Computed values

Within r²SCAN, tetragonal MgNSc₂Ti in P4/mmm, No. 123 is found to have a N(E_F) of 0.58 per eV per atom.
Within HSE, migration of the beryllium interstitial in zinc-blende GaSb (2+ charge state) (remark: r2SCAN's barrier changed by +0.40 eV from the smaller supercell to the larger, so it may not be converged in the cell's size) is found to have a 3D migration barrier of 0.35 eV.
Within r²SCAN, orthorhombic Ca₂F₂O₂ in Cmce, No. 64 is found to have an enthalpy of formation of -3.07 eV atom⁻¹.
rhombohedral Ba₂O₆ReSr in R-3, No. 148 was studied in r²SCAN, where its ΔE_hull equals 0.0 meV atom⁻¹, its energy of cohesion equals 5.74 eV atom⁻¹, its calculated density equals 6.82 g cm⁻³ and its DFT+SOC formation energy equals -2.695 eV atom⁻¹.
Within HSE, a Li_{Sr} center in Ruddlesden-Popper HfO₄Sr₂ in I4/mmm, No. 139 (remark: The perfect crystal gains by a distortion that a defect or a carrier set off in another calculation, so it is probably unstable at 0 K, and these numbers are for the undistorted form) is found to have a transition level ε(+1/−1) measured from the VBM of 0.99 eV and a transition level ε(+1/−1) measured down from the CBM of 4.28 eV.
N on C's site in 10H-SiC in P3m1 (site 1a at 0 0 0.68, in the growth that favours it most) was studied in r2SCAN with HSE06 band edges, where its formation energy at the VBM for charge state +1 equals -1.27 eV and its formation energy at the VBM for charge state 0 equals 1.57 eV.
Within r2SCAN+rVV10, orthorhombic BaCdLuPSe₂ in Cmcm, No. 63 is found to have an enthalpy of formation of -1.60 eV atom⁻¹.
Within r2SCAN with HSE06 band edges, Cl on O's site in KPO3 in P21/c (site 4e at 0.27 0.55 0.03) is found to have a transition level ε(+1/−1) measured from the VBM of 3.95 eV and a transition level ε(+1/−1) measured down from the CBM of 3.09 eV.
SrInI2Br in Cmcm was studied in r2SCAN+rVV10 shifted to the HSE06 gap, where its static refractive index n(0) equals 2.10, its high-frequency dielectric constant equals 4.39, its n at 589 nm equals 2.19, its long-wavelength birefringence equals 0.026, its birefringence (λ = 589 nm) equals 0.039 and its Abbe number equals 15.
The 121Sb Mössbauer spectrum of BaIr2Sb2 in P21/m was studied in r²SCAN, where its average isomer shift relative to InSb equals 1.47 mm/s.
Within r²SCAN, monoclinic Ga₄La₃Sn₂ in C2/m, No. 12 is found to have a volume of 25.9 Å^3/atom.
Within r²SCAN, orthorhombic Ca₂O₄Rh in Pbam, No. 55 is found to have a molecular-field ordering temperature of 255 K and a Curie–Weiss temperature of 253 K.
monoclinic LiS₂Y in P2/m, No. 10 was studied in HSE, where its computed direct gap E_g,dir equals 3.341 eV.
MgZnS2 in P-4m2 was studied in AFQMC on cohesion (with the RPA's size correction), where its atomisation energy per atom calculated with AFQMC equals 3.56 eV atom⁻¹ and its proportion of the cohesion energy arising from correlation effects equals 31 %.
Within r²SCAN, Cu and Sr on each other's sites in Sr3Cu2O5 in Immm (charge: 0) is found to have an energy cost of swapping two nearby atoms of 3.70 eV.
tetragonal Cu₂MnS₄Ti in I-42m, No. 121 was studied in r²SCAN, where its shear modulus of elasticity equals 20.8 GPa, its elastic modulus equals 57.3 GPa, its lateral contraction ratio ν equals 0.38, its calculated density equals 3.86 g cm⁻³, its incompressibility K equals 78.5 GPa and its elastic anisotropy index Aᵁ equals 0.51.
the amorphous Al₀.₅Ta₀.₅O₁.₇₁N₀.₁₉/4H-SiC heterojunction was studied in r2SCAN with hybrid band edges (remark: a learned potential made the glass), where its valence band offset (4H-SiC relative to Al₀.₅Ta₀.₅O₁.₇₁N₀.₁₉) equals 1.97 eV.
rhombohedral NRhTi₂ in R-3m, No. 166 was studied in GGA-PBEsol, where its frequency of the lowest Γ-point optical mode (negative values denote imaginary frequencies) equals 111.4 cm^-1, its phonon-limited basal-plane resistivity at room temperature equals 25.09 μΩ cm, its c-axis electron-phonon resistivity at room temperature equals 59.02 μΩ cm, its EPC constant λ equals 0.586 and its electron mean free path at room temperature equals 3.118 nm.
tetragonal AgErTe₂ in P-42₁m, No. 113 was studied in r2SCAN+rVV10, where its highest lattice vibrational frequency equals 168 cm^-1, its highest zone-center longitudinal optical phonon frequency equals 168 cm^-1, its centroid of the phonon DOS equals 94 cm^-1, its Debye temperature from the mean lattice vibrational frequency equals 180 K, its widest gap in the phonon density of states equals 0 cm^-1 and its E_ZPE equals 17.4 meV atom⁻¹.
tungsten bronze-type CeK₂O₁₅Ta₅ was studied in HSE, where its computed E_gap equals 2.74 eV. In the lab, CeK2O15Ta5 (phase not stated) shows an optical gap of 2.3 eV.
Within r2SCAN+rVV10, BaBi2US6 in R-3 is found to have a ΔE_hull of 132 meV atom⁻¹, an energy of cohesion of 4.35 eV atom⁻¹, a calculated density of 5.21 g cm⁻³ and a DFT+SOC formation energy of -1.112 eV atom⁻¹.
monoclinic HfSc₃Zr in C2/m, No. 12 was studied in r²SCAN (remark: metallic, and in good metals electrons carry most of the heat), where its Pugh's ratio B/G equals 1.87, its longitudinal acoustic velocity equals 4.56 km s⁻¹, its shear sound velocity equals 2.55 km s⁻¹, its average sound speed v_avg equals 2.83 km s⁻¹, its Θ_D equals 293 K and its κ_L,min equals 0.65 W m-1 K-1.
tetragonal Ag₄Au₅Sn in P4/mmm, No. 123 was studied in r²SCAN (remark: elastically unstable), where its elastic constant C11 equals 109 GPa, its elastic constant C12 equals 111 GPa, its elastic constant C13 equals 103 GPa, its elastic constant C33 equals 156 GPa, its elastic constant C44 equals 28.0 GPa and its elastic constant C66 equals 53.8 GPa.
tetragonal Ag₃MgSc₂ in P4/mmm, No. 123 was studied in r²SCAN, where its partial DOS of Sc 3d states at E_F per eV and Sc atom equals 1.19 and its partial DOS of Ag 4d states at E_F per eV and Ag atom equals 0.066.
Within r²SCAN, YZnSbO in P4/nmm (at 300 K) is found to have a median v_g of heat-carrying phonons along the κ_max direction of 1.8 km s⁻¹ and a median relaxation time τ of the heat carriers in the direction of maximum thermal conductivity of 2.3 ps.
The (100) surface of YPtAu2 in I4/mmm (4.1 Å film) was studied in r²SCAN, where its mean distance to the closest neighbouring atom equals 2.828 angstrom, its separation of the film's two opposite outermost atomic planes equals 2.234 angstrom and its min. internuclear distance equals 2.750 angstrom.
trigonal Al₂BaHf₂O₈ in P-3, No. 147 was studied in HSE, where its computed direct gap E_g,dir equals 5.981 eV and its hole effective mass (harmonic mean over directions) equals 4.490 m₀.
Within r2SCANh, monoclinic BiMnO₃ in C2/c, No. 15 is found to have a computed smallest direct gap of 1.34 eV. In the lab, it shows a band gap of 0.9 eV (monoclinic distorted perovskite, powder, soft X-ray emission and absorption).
Within r²SCAN, trigonal AlGaN₂ in P3m1, No. 156 is found to have a Voigt–Reuss–Hill shear modulus of 122.5 GPa, a modulus of elasticity (Hill average) of 306.4 GPa, a c11 of 384.9 GPa, a c12 of 136.2 GPa and a c13 of 99.34 GPa.
monoclinic Bi₄Ca₂PaSc in P2/m, No. 10 was studied in r2SCAN+rVV10, where its density of states effective mass for electrons equals 1.2 m₀, its 300 K effective density of conduction-band states N_C equals 3.3e+19 cm⁻³, its energy of the next conduction band above the lowest one equals 0.00 eV, its effective mass of a hole (m*_h) equals 0.78 m₀, its m_h* (DOS) equals 1.3 m₀ and its effective DOS N_v (T = 300 K) equals 3.8e+19 cm⁻³.
Within GGA-PBEsol, tetragonal AgAlLiS₄Sc in I-4, No. 82 is found to have a conduction-band effective mass of 0.84 m₀.
Within r²SCAN, monoclinic BaPd₂Si₂ in C2/c, No. 15 is found to have a bare plasma frequency ω_pl of 2.82 eV, an RMS Fermi velocity of 4.45 ×10⁵ m/s, a ρλ of 29.0 ×10⁻¹⁶ Ω m², a smallest intraband plasma frequency of 2.60 eV, a maximum plasma energy ħω_p of 3.04 eV and a ρλ product along the best axis of 25.5 ×10⁻¹⁶ Ω m².